Computed values

We ran r²SCAN+rVV10 on triclinic C13H20ClN3O2 (space group P-1, No. 2) and found that its atomic volume is 8.7 Å^3/atom.

We ran r²SCAN on tetragonal Fe-Ni-Rh-Al compound FeNiRh4Al2 (space group P4/mmm, No. 123) and found that its principal EFG component Vzz at the Rh site is -1.43 ×10²¹ V/m² and its asymmetry parameter of the electric field gradient at Rh is 0.21.

When tetragonal Ba5Bi2OSe (space group P4/mmm, No. 123) is calculated with r²SCAN + spin-orbit coupling (remark: The undoped crystal's own electrons and holes change the coefficient by 10 μV/K or more up to 10¹⁸ per cm³ at 600 K and up to 10¹⁹ at 900 K, and the second set's often at heavier doping and lower temperature too. Those values hang on the gap, and on giving electrons and holes the same relaxation time. r2SCAN usually makes a gap too narrow. HSE06 gives these bands a gap of 0.44 eV), the undoped Seebeck coefficient at 300 K in the density-of-states scattering model is 129 uV/K, the undoped Seebeck coefficient at 600 K in the density-of-states scattering model is 99 uV/K and the undoped Seebeck coefficient at 900 K in the density-of-states scattering model is 101 uV/K.

We ran GGA-PBEsol on trigonal Ti2CoPd2Si4 (titanium cobalt palladium silicide) (space group P-3m1, No. 164) and found that its incompressibility is 159 GPa.

When the (132) surface of Mg4MnTe4Se (space group I-4) (ending in Mg over Mg2MnTe4Se, from the bulk band edges) is calculated with r²SCAN+rVV10, the surface ionization energy is 5.96 eV.

We ran r²SCAN on triclinic Zn-Ga-Sn compound ZnGa6Sn (space group P-1, No. 2) and found that its atomic volume is 19.2 Å^3/atom.

We ran SevenNet-l3i5 (machine-learned potential) on ferroelectric LiTaO3 (space group R3c) and found that its atomic volume is 10.9 Å^3/atom. As measured, it has a volume of 10.57 Å³/atom (293 K, diffraction).

We ran r²SCAN + spin-orbit coupling on monoclinic Ba3AsN (space group C2/m, No. 12) and found that its undoped Seebeck coefficient along the best-conducting direction at 600 K is 558 uV/K, its undoped Seebeck coefficient along the best-conducting direction at 900 K is -380 uV/K, its Seebeck coefficient α without doping (second most conductive axis, T = 600 K) is -491 uV/K, its Seebeck coefficient α without doping (second most conductive axis, T = 900 K) is 183 uV/K and its intrinsic Seebeck coefficient along the least conductive principal axis at 900 K is -108 uV/K.

We ran r²SCAN on monoclinic MnV2Se4 (manganese vanadium selenide) (space group C2/m, No. 12) (600 K) and found that its Λ_median of heat-carrying phonons is 9.3 nm, its median vg of heat-carrying phonons is 2.4 km/s and its median phonon lifetime (heat-carrying modes) is 3.9 ps.

When the InGaAs2(001)/TiNi2Ga interface is calculated with r²SCAN with HSE06 band edges (remark: this method failed its lab check), the Schottky barrier to the conduction band is -0.13 eV and the Schottky barrier to the valence band is 0.65 eV.

We ran r²SCAN+rVV10 shifted to the HSE06 gap on rhombohedral Na2ZnGeBr6 (space group R3, No. 146) and found that its refractive index in the long-wavelength limit is 1.90, its high-frequency dielectric constant ε∞ is 3.60, its refractive index at 589 nm is 1.96, its long-wavelength refractive-index anisotropy is 0.098, its birefringence Δn at 589 nm is 0.107 and its Abbe value is 20.

We ran r²SCAN on CaLuNi2Al4 (space group Amm2) and found that its average Bader volume per Ca atom is 13.2 Å^3, its average Bader volume per Lu atom is 16.2 Å^3, its average Bader volume per Ni atom is 27.1 Å^3 and its average Bader volume per Al atom is 14.1 Å^3.

When tetragonal BaIrRhP2 (barium iridium rhodium phosphide) (space group I-4m2, No. 119) is calculated with r²SCAN-L, the density of electronic states g(E) within roughly 0.2 eV on either side of the Fermi level is 0.566 states/eV per atom.

When a neutral Ti vacancy (V_Ti) in tetragonal Ti2FeIr2CuAl2 (space group P-4m2, No. 115) (supercell size: 32 atoms, reference: pure elements) is calculated with PET-OMat-S (machine-learned potential), the defect formation energy is 2.69 eV.

When kamiokite (Fe2Mo3O8) is calculated with revTPSS, the magnetic moment per atom is 0.01 Bohr magnetons per atom.

When NiPdZn2 (space group Fm-3m) is calculated with r²SCAN, the mean Bader charge on nickel atoms is -0.13 e, the mean Bader charge on palladium atoms is -0.60 e and the mean Bader charge on zinc atoms is 0.37 e.